formula, symmetry, system, lab value, theory, remark, result
KLi₂As, "Pmmn, orthorhombic", 300 K, -, r²SCAN, -, percentage ratio of third-order to harmonic forces under classical thermal sampling 23; percentage contribution of four-phonon processes to the scattering of heat-carrying phonons 15; wave-like tunneling share of κ_L in percent 4
Ge, -, "interstitial Al diffusion, +1 charge state", -, r²SCAN, -, ΔE_m for three-dimensional migration 1.08 eV
Cd₄ZnS₅, "I4̄m2, tetragonal", -, -, r²SCAN, -, lowest Γ-point phonon frequency excluding acoustic modes (imaginary reported as negative) 42.15 cm^-1
Mg₅Pd₄In, "P4/mmm, tetragonal", -, -, r²SCAN, -, G 29.2 GPa; Young's modulus 78.1 GPa; transverse contraction ratio 0.34; theoretical density 6.45 g/cc; bulk modulus of elasticity 80.9 GPa; universal anisotropy factor A_U 1.4
anatase (TiO₂), -, Y_Ti-Mg_Ti associate, -, HSE, the host may rearrange around Mg_Ti–Y_Ti(0), ε(-/0) − E_v 1.34 eV; E_c − ε(-/0) 2.31 eV
Ag₂PuCl₆, "Pnnm, orthorhombic", -, -, r²SCAN+U, -, saturation magnetization 0.19 T
GdFeNi₂Cu₂, "Cmmm, orthorhombic", -, -, r²SCAN, -, net spin moment 0.7 μB per atom
Cu₂GeSe₃, "Cc, monoclinic", "ε_[100] = -0.5%, uniaxial", "unstrained Cu2GeSe3 (Cc): volume 21.48 Å³/atom (293 K, diffraction)", PET-OMat-S (machine-learned potential), -, atomic volume 22 Å^3/atom